Experimental results

Q: What unit cell volume has been measured for SbSe6IF6 (P2/c, Z = 2, diffraction)?
A: 655.4 Å³.

Q: What unit cell volume has been measured for C10H7CaN3O5 (P212121, Z = 4, 298 K, diffraction)?
A: 1064 Å³.

Q: What unit cell volume has been measured for BaSe2 (C2/c, Z = 4, diffraction)?
A: 397.2 Å³.

Q: What unit cell volume has been measured for NiO (Fm-3m, Z = 4, 298 K)?
A: 72.43 Å³.